[HSE06] scheelite-type BiAsO4: volume per atom = 12.6 A^3/atom [measured: volume = 12.58 Å³/atom (diffraction)]
[an optimally tuned hybrid] monoclinic Cs2NdP5O15 [Cc] (remark: 4f levels left out): computed electronic band gap = 9.40 eV